Formula	Space group	experimental value	Method	Remark	Result
CsCl2F	P4/mmm	-	HSE	-	calculated Eg^dir 4.15 eV; calculated band gap with SOC 4.09 eV
V(SO₄)₂	P1	-	HSE	-	calculated Eg^dir 2.42 eV
Na₂LiGaBr₄	Imma	-	HSE	-	calculated Eg^dir 3.91 eV; calculated band gap with SOC 3.81 eV
LiGdCr₂O₈	I4̄m2	-	HSE	-	calculated Eg^dir 3.46 eV
Rb₂PaSb₂S₆	C2/m	-	HSE	-	calculated Eg^dir 2.07 eV
TlGaTe₂	I4/mcm	-	HSE	-	calculated Eg^dir 0.90 eV
Fr₅AgO₂Te	P4/mmm	-	HSE	-	calculated Eg^dir 1.79 eV; calculated band gap with SOC 1.76 eV; calculated lowest direct energy gap with spin–orbit effects 1.80 eV
Ba₃Ag₂PuO₉	P3̄m1	-	HSE	-	calculated Eg^dir 0.62 eV
TlEuMo2O8	P4/nnc	-	r²SCAN	-	calculated Eg^dir 0.63 eV; calculated band gap with SOC 0.49 eV
C₁₀H₁₂AgAsF₆N₄	C2/c	-	r²SCAN+rVV10	-	calculated Eg^dir 3.12 eV
Y₂O₃	Pbca	Y2O3 (Ia-3): band gap = 5.5 eV, band gap = 5.6 eV (approximate value)	HSE	-	calculated Eg^dir 6.13 eV; calculated band gap with SOC 6.10 eV
TmBi₂O₄Cl	P4/mmm	-	GW (G0W0@r²SCAN)	4f levels left out	calculated Eg^dir 3.15 eV; quasiparticle renormalization factor Z at the VBM 0.78; QP weight at the CBM 0.83; calculated band gap with SOC 2.80 eV; calculated lowest direct energy gap with spin–orbit effects 3.00 eV
CsBS3O11	P21/c	-	HSE	-	calculated Eg^dir 7.94 eV; calculated band gap with SOC 7.94 eV
ScOI	C2/m	-	HSE	-	calculated Eg^dir 3.32 eV; calculated band gap with SOC 2.92 eV; calculated lowest direct energy gap with spin–orbit effects 3.15 eV
ThGeI₆	P3̄1m	-	HSE	-	calculated Eg^dir 2.91 eV; calculated band gap with SOC 2.77 eV; calculated lowest direct energy gap with spin–orbit effects 2.80 eV
Li₂Ba₃Te₂F₄	I4/mmm	-	HSE	-	calculated Eg^dir 3.43 eV
CsBa₂CoO₄	Cmcm	-	HSE	-	calculated Eg^dir 2.99 eV
RbKCdF₄	I4mm	-	HSE	-	calculated Eg^dir 6.99 eV; calculated band gap with SOC 5.86 eV
Ga₂TeSeS	Cc	-	HSE	-	calculated Eg^dir 2.58 eV; calculated band gap with SOC 2.46 eV; calculated lowest direct energy gap with spin–orbit effects 2.46 eV
C₃H₁₄F₂N₂O₁₃S₂U₂	P2₁	-	HSE	-	calculated Eg^dir 4.42 eV; calculated band gap with SOC 4.14 eV; calculated lowest direct energy gap with spin–orbit effects 4.16 eV
Na₄AuBi	I4₁/amd	-	HSE	-	calculated Eg^dir 0.70 eV
stannite-type Cu₂MnSnS₄	-	band gap = 1.59 eV (stannite, direct)	HSE	-	calculated Eg^dir 1.34 eV; calculated band gap with SOC 1.33 eV
C₂H₃KS₃	P2₁/c	-	HSE	-	calculated Eg^dir 3.33 eV; calculated band gap with SOC 3.27 eV
GdPSe₂S₂	P1̄	-	HSE	-	calculated Eg^dir 2.20 eV
Cu₂CdGeTe₂S₂	C2	-	HSE	-	calculated Eg^dir 1.10 eV
CeCu2NpO2S2	P4mm	-	HSE	-	calculated Eg^dir 2.22 eV
Mg2ScNpN4	P2/m	-	r²SCAN	-	calculated Eg^dir 0.87 eV
double perovskite La₂CuRhO₆	-	-	HSE	-	calculated Eg^dir 0.91 eV
Ga₂SiTe	I4̄2d	-	r²SCAN+rVV10	-	calculated Eg^dir 1.18 eV; calculated band gap with SOC 0.90 eV
BaPd(SeO₃)₂	C2/c	band gap = 2.15 eV (powder, diffuse reflectance absorption edge)	GW (G0W0@r²SCAN)	-	calculated Eg^dir 4.26 eV; quasiparticle renormalization factor Z at the VBM 0.76; QP weight at the CBM 0.76; calculated band gap with SOC 3.92 eV; calculated lowest direct energy gap with spin–orbit effects 4.23 eV
CsTl₂AlF₆	R3̄m	-	HSE	-	calculated Eg^dir 5.75 eV; calculated band gap with SOC 5.56 eV; calculated lowest direct energy gap with spin–orbit effects 5.56 eV
MnFePo₂	Pccm	-	HSE	-	calculated Eg^dir 1.53 eV